Simulation summary

According to PET-OMat-S (machine-learned potential), L12 GeMn<sub>3</sub> (Pm-3m, No. 221) ((111) plane strained biaxially by +1.6%) has a volume of 12.5 Å³ per atom.

At the r²SCAN+U level, Cr<sub>2</sub>CsK<sub>2</sub>O<sub>8</sub>Yb (Cm, No. 8) shows an EFG V<sub>zz</sub> (Cs) of -6.39 ×10²¹ V/m², an EFG asymmetry (Cs) of 0.04, a magnitude of e²qQ/h at the Cs site of 0.530 MHz and a highest nuclear quadrupole resonance frequency of cesium of 0.113 MHz.

At the r²SCAN+U level, Cs2NiSF6 (I4/mmm) shows an energy above the convex hull of 178 meV/atom and a density of 4.44 g/cm3.

At the r2SCAN meta-GGA level, the (100) surface of BaPd2P2 (P4/mmm) (ending in half a plane of PdP2 over BaPd) shows a displacement of surface palladium atoms away from the middle of the slab of 0.12 Å and a displacement of surface phosphorus atoms away from the middle of the slab of -0.17 Å.

At the PBEsol+D3(BJ) level, BrI<sub>2</sub>Na<sub>3</sub> (Cc, No. 9) (P1 chemical order, 56% hetero-pairs) (remark: doubtful: it includes the strain energy of another functional's geometry) shows a ΔH<sub>f</sub> of -1.62 eV atom⁻¹.

According to HSE06 + spin-orbit coupling, mobile electrons in silver bismuth sulfide (AgBiS<sub>2</sub>) (R-3m, No. 166) has a maximum PF/τ at 900 K with a Seebeck coefficient of at least 100 μV/K in magnitude of 22 ×10¹⁰ W/(m K² s).

At the r²SCAN+U level, MnO<sub>4</sub>PRb (P2<sub>1</sub>, No. 4) shows a bandgap pressure coefficient α<sub>P</sub> of 18.7 meV/GPa, a calculated hydrostatic deformation potential of the gap (dE_g/dlnV) of -0.69 eV, a calculated direct band gap deformation potential ∂E<sub>g</sub>,dir/∂ln V of -0.68 eV, a fractional change in magnetic moment per fractional change in volume of 0.02 and a K of 36.9 GPa.

At the MS-B86bl level, Ag<sub>3</sub>Mn (P4/nmm, No. 129) (remark: doubtful: it includes the strain energy of another functional's geometry) shows a ΔH<sub>f</sub> of 0.07 eV atom⁻¹.

According to r²SCAN with HSE06 band edges, Li<sub>Ca</sub> in lanthanum calcium oxyborate (Ca<sub>4</sub>LaO(BO<sub>3</sub>)<sub>3</sub>) (Cm, No. 8) (4b position, fractional coordinates 0.13, 0.32, 0.34, optimal growth conditions for forming the defect) (remark: further charges may be stable) has a formation energy at the VBM for charge state 0 of 1.49 eV and a formation energy at the VBM for charge state -1 of 2.87 eV.

At the r2SCAN meta-GGA level, Ba<sub>3</sub>La<sub>4</sub>O<sub>9</sub> (R3, No. 146) (remark: signs depend on the cell's orientation) shows a r<sub>11</sub>^ion of 2.91 pm/V, a r<sub>33</sub>^ion of -2.53 pm/V, a r<sub>22</sub>^ion of 1.28 pm/V, a r<sub>13</sub>^ion of -0.86 pm/V, a r<sub>51</sub>^ion of -0.42 pm/V and a r<sub>41</sub>^ion of 0.10 pm/V.

According to HSE06 hybrid DFT, the Be<sub>Ga</sub>–As<sub>N</sub> center in wurtzite gallium nitride (remark: As_N–Be_Ga(+4) can rearrange into a lower defect; As_N–Be_Ga(+4) has rearranged away from the named sites; As_N–Be_Ga(+4) may not be converged; As_N–Be_Ga can rearrange into a lower defect) has an E<sub>b</sub> for As<sub>N</sub>[+] + Be<sub>Ga</sub>[0] + 3 h⁺ → (As<sub>N</sub>-Be<sub>Ga</sub>)[4+] (positive = bound) of 2.62 eV.

According to r2SCAN meta-GGA, Cu<sub>2</sub>GeHgS<sub>2</sub>Se<sub>2</sub> (C2, No. 5) has a single-crystal elastic constant C44 of 37.7 GPa, a single-crystal elastic constant C55 of 22.5 GPa, a single-crystal elastic constant C66 of 38.0 GPa, a single-crystal elastic constant C15 of -11.3 GPa, a single-crystal elastic constant C25 of 0.0 GPa and a single-crystal elastic constant C35 of 7.1 GPa.

According to r2SCAN meta-GGA, Cu<sub>2</sub>HfSn<sub>4</sub>Ti (P4mm, No. 99) has a bare intraband plasma frequency ħω_p of 4.01 eV, a lowest bare plasma energy over all polarisations of 3.30 eV, an energy of the lowest-lying plasmon of 14.81 eV, an absorptance averaged over the solar spectrum in the opaque limit of 42 %, a visible light transmittance of a 10 nm film of 18 % and a width of the hyperbolic region of 0.00 eV.

When Ti (P63/mmc) is measured, the plasma energy is 2.52 eV (Drude fit by eye to infrared optical constants) and the electron–phonon coupling constant is 0.38 (by McMillan's formula, from Tc and Debye temperature, mu* = 0.13). At the r2SCAN meta-GGA level, α-Ti (P63/mmc) shows a Drude plasma energy of 3.9 eV, an rms Fermi velocity √⟨v_F²⟩ of 0.36 ×10⁶ m/s, a N_↑(E<sub>F</sub>) + N_↓(E<sub>F</sub>) of 0.78 per eV per atom, an electron–phonon coupling constant λ of 0.56, a transport electron-phonon coupling constant of 0.64 and an energy below which phonons contribute 50% of the transport coupling constant λ<sub>tr</sub> of 15 meV.

At the r2SCAN meta-GGA level, the (1 0 0) orthorhombic SRO surface (outermost layer 2 O, subsurface Sr) shows a tensile surface stress τ averaged over in-plane directions of 0.1 N/m.

At the r2SCAN meta-GGA level, FeHf<sub>4</sub>Pd (P4/mcc, No. 124) shows a D(E<sub>F</sub>) of 1.03 per eV per atom.

According to HSE06 + spin-orbit coupling, electrons in Sr3MoO6 (P21/c) has a thermoelectric power at 600 K and a carrier density of 1e+18 cm⁻³ of -679 uV/K, a thermoelectric power at 600 K and a carrier density of 1e+19 cm⁻³ of -482 uV/K, a thermoelectric power at 600 K and a carrier density of 1e+20 cm⁻³ of -292 uV/K and a thermoelectric power at 600 K and a carrier density of 1e+21 cm⁻³ of -131 uV/K.

At the r²SCAN+rVV10 level, Li<sub>4</sub>Sb<sub>4</sub>Sr<sub>3</sub> (Immm, No. 71) shows an EFG V<sub>zz</sub> (Li) of -0.03 ×10²¹ V/m².

According to r2SCAN meta-GGA, Ir4Si3As (Pm) has a majority-minus-minority spin polarisation of the current of 0.00 %, a smallest principal value of the plasma frequency tensor of 2.21 eV, a largest plasma energy ħω_p along any direction of 5.53 eV, a ρ<sub>0λ</sub> of 21.4 10⁻¹⁶ Ω m², a resistivity × electron MFP, best axis of 11.6 10⁻¹⁶ Ω m² and a resistivity times electron mean free path along the axis where the product is largest of 44.6 10⁻¹⁶ Ω m².

At the r2SCAN meta-GGA level, Ir4SnSb3 (Pmmn) shows a modulus of rigidity of 70 GPa and a tensile modulus of 186 GPa.

According to r2SCAN meta-GGA, Ca<sub>2</sub>Cu<sub>2</sub>PSb (P-6m2, No. 187) has a volume of 20.9 Å³ per atom.

At the r²SCAN+rVV10 with HSE06 band edges level, Cl on F's site in C8H4F3N (P21/c) (site 4e at 0.2 0.61 0.25, in equilibrium with the phases into which the crystal would decompose) shows a formation energy with the Fermi level at midgap of 0.81 eV.

According to r²SCAN with HSE06 band edges, K<sub>Ba</sub> in Ba<sub>3</sub>O<sub>7</sub>Sr<sub>4</sub> (Immm, No. 71) (4i Wyckoff site with reduced coordinates (0, 0, 0.15)) (remark: further charges may be stable) has a (0/−) acceptor level above the valence band of 0.57 eV and a (0/−) acceptor level below the conduction band of 3.29 eV.

According to PBEsol+DMFT, the (1 0 0) BaFeLaO<sub>4</sub> surface (I4mm, No. 107) (5.6 Å thin film) has a largest persistent d-electron local moment in the paramagnet of 4.682 μ_B and a largest instantaneous d-shell magnetic moment of 4.712 μ_B.